Simulation summary

Task: estimate the DFT (PBE) result for UTa4Si3 [I4/mcm].
Answer: density 13.00 g cm⁻³, decomposition energy ΔEd (compound minus competing phases) 133 meV per atom, cohesive energy Ec 6.98 eV/atom and total DOS at the Fermi energy 0.82 per eV per atom

Task: estimate the DFT (r2SCAN) result for Ti3Ru4Sn4 [R-3m].
Answer: ΔEf -0.3 eV/atom

Task: estimate the r²SCAN+U result for MoP2O8 [C2] (element: Li).
Answer: mean binding energy of lithium atoms occupying interstitial voids 2.86 eV/atom, V_avg for Li intercalation 2.86 V, volume expansion upon Li insertion 4.0 %, incorporated Li content x (atoms/f.u.) 1 and energy above competing phases after full Li insertion 138 meV per atom

Q: What does DFT (r2SCAN) give for WFeGe [F-43m]?
A: The density is 11.88 g cm⁻³ and the cohesive energy Ec is 5.46 eV/atom.

Task: estimate the hybrid DFT (HSE06) result for CsTbCdSe3 [Cmcm] (remark: 4f levels left out).
Answer: calculated energy band gap 3.1 eV
Experiment gives it a band gap of 2.6 eV (single crystal, (001) face).

Q: What does DFT (PBEsol) give for Ba2CuO2Cl [R-3m]?
A: The cell volume per atom is 24 Å³ per atom.
Measurements on it find a volume of 24.99 Å³/atom (diffraction).

Task: estimate the DFT (r2SCAN) result for CaRu3Ge2 [P6/mmm].
Answer: ΔEf -0.3 eV/atom

Q: What does DFT (r2SCAN) give for MnPtF6 [C2/m]?
A: The cell volume per atom is 25 Å³ per atom.
Experiment gives MnPtF6 (R-3) a volume of 13.30 Å³/atom (diffraction).

Q: What does PBE0 give for YScGaN3 [P3m1] (at the lattice parameters of YScInN3)?
A: The calculated energy band gap is 2.7 eV.

Task: estimate the WC result for ZnSc2O4 [Fd-3m].
Answer: calculated minimum direct energy gap 3.016 eV

Q: What does DFT (r2SCAN) give for a gallium-for-silicon substitution in Na2CdSiO4 [C222_1] (1 out of 4)?
A: The substitutional energy is 6.2 eV.

Q: What does r²SCAN+rVV10 give for the TiAl3-type TaNi3 (110) surface (non-spin-polarized)?
A: The surface formation energy is 3.3 J m⁻².

Q: What does VASP (PBEsol with hybrid band edges) give for MoS2:P (15% WS2, [P] = 10^17.95 cm⁻³, growth temperature 650 °C, anion share 0.67)?
A: The log₁₀ of the hole density in cm⁻³ is 16.43, the log10 of the solubility limit in cm⁻³ is 16.95 and the supersaturation (μ − μ_sat) is 0.315 eV.

Task: estimate the DFT (r2SCAN) result for wurtzite boron phosphide.
Answer: effective electron mass mn* in the direction of lowest mass 0.243 m_e, electron effective mass in the heaviest direction 0.424 m_e, electron effective mass for density of states calculations 0.558 m_e, splitting between the lowest and next conduction bands at the conduction band minimum 5.00 eV, minimum eigenvalue of the hole effective-mass tensor 0.378 m_e and mh* along the heaviest direction 0.558 m_e
Experiment gives BP (zincblende, F-43m) an electron mass of 0.67 m_e (300 K).

Task: estimate the GW (G₀W₀@PBE) result for brucite-type H2CdO2 (ε_biax = -1.6% in the (0001) plane).
Answer: calculated minimum direct energy gap 3.880 eV

Task: estimate the DFT (r2SCAN) result for BeSiO3 [Ibam].
Answer: calculated smallest direct band-gap energy Eg,dir 6.54 eV

Q: What does PBE+U give for iron(III) fluoride [R32]?
A: The magnetization M is 0.2 μB per atom.

Q: What does r²SCAN+rVV10 give for PTe3 [P321] (non-spin-polarized)?
A: The density is 4.20 g cm⁻³ and the cohesive energy Ec is 2.57 eV/atom.

Task: estimate the DFT (r2SCAN) result for RbNa3Mg4F12 [Pmc2_1].
Answer: ε_inf 1.96, lowest optical phonon frequency 55 1/cm, maximum zone-center phonon frequency with LO-TO splitting 620 1/cm and Na vibrational wavenumber (in phase with its own images) 166 1/cm

Q: What does GW (G₀W₀@PBE) give for cubic aluminum phosphide (ε_biax = +0.5% in the (001) plane)?
A: The calculated energy band gap is 2.3 eV.
In experiments on unstrained AlP (F-43m), the band gap is 2.5 eV.

Task: estimate the DFT (r2SCAN) result for Li2MnO2 [I212121].
Answer: decomposition energy ΔEd (compound minus competing phases) 35 meV per atom

Q: What does Boltzmann equation in r²SCAN give for α-cadmium chromate (temperature: 300)?
A: The average lattice thermal conductivity at room temperature from the Boltzmann transport equation with r2SCAN is 3.76 W/(m·K).

Task: estimate the r²SCAN+D4 result for Y4Te3Se3 [R3m].
Answer: density 5.16 g cm⁻³ and decomposition energy ΔEd (compound minus competing phases) 101 meV per atom

Task: estimate the DFT (PBEsol) result for a 2D slab of SnPb3S2Se2.
Answer: ΔEf -0.4 eV/atom